First-principles data

KLiSe [P4/nmm, #129], +0.75% (110) biaxial strain
functional: HSE06
calculated band gap E$_g$: 3.61 eV

GaAl$_2$P$_3$ [I$\bar{4}$m2, #119], uniaxial strain ∥ [001]: -0.8%
functional: PBE0@PBE
remark: doubtful: the k-mesh, or the interpolation on it, may be too coarse
calculated band gap E$_g$: 2.82 eV

SrMgSn$_2$O$_6$ [R3, #146]
functional: HSE06
calculated band gap E$_g$: 4.16 eV

Y$_2$Br$_3$ [C2/m, #12]
functional: HSE06
calculated band gap E$_g$: 1.19 eV

zinc-blende GaSb [F-43m]
functional: LAK
calculated band gap E$_g$: 0.18 eV
experiment: band gap 0.8 eV (80 K, optical absorption edge)

Rb$_2$Sr(O$_2$)$_2$ [Ibam, #72]
functional: DD-r²SCANH with spin-orbit coupling
calculated band gap E$_g$: 5.82 eV

TiO$_2$-II [Pbcn, #60]
functional: GFN1-xTB (tight binding)
calculated band gap E$_g$: 2.04 eV
experiment: TiO2 (Pbcn): optical gap 3.18 eV (nanostructure, roughly, taken as an indirect gap, at an unstated temperature, by EELS and diffuse reflectance, on a nanocrystalline powder)

CsNaS [P4/nmm]
functional: LDA
calculated band gap E$_g$: 2.46 eV

zinc-blende InP [F-43m], -1% biaxial strain in the (110) plane
functional: GW (G0W0@PBE)
calculated band gap E$_g$: 1.31 eV
experiment: unstrained InP (zincblende, F-43m): band gap 1.42 eV (direct)

NaZnSb [P4/nmm, #129]
functional: LDA (VWN)
calculated band gap E$_g$: 0.00 eV

Nb$_5$Te$_4$ [I4/m, #87]
functional: LDA
calculated band gap E$_g$: 0.00 eV

V$_2$O$_5$ [Fdd2, #43]
functional: r²SCAN+U
calculated band gap E$_g$: 3.23 eV
experiment: V2O5 (Pmmn): band gap 2.3 eV

KMgSb [P4/nmm, #129]
functional: rev-vdW-DF2
calculated band gap E$_g$: 1.14 eV

K$_2$CuXeO$_6$ [C2/m, #12]
functional: r²SCAN
calculated band gap E$_g$: 1.76 eV

Sr$_2$CoFeO$_6$ [P4/mmm, #123]
functional: r²SCAN
calculated band gap E$_g$: 0.00 eV

Re$_3$Te$_2$Cl$_5$ [I$\bar{4}$, #82]
functional: HSE06
calculated band gap E$_g$: 2.21 eV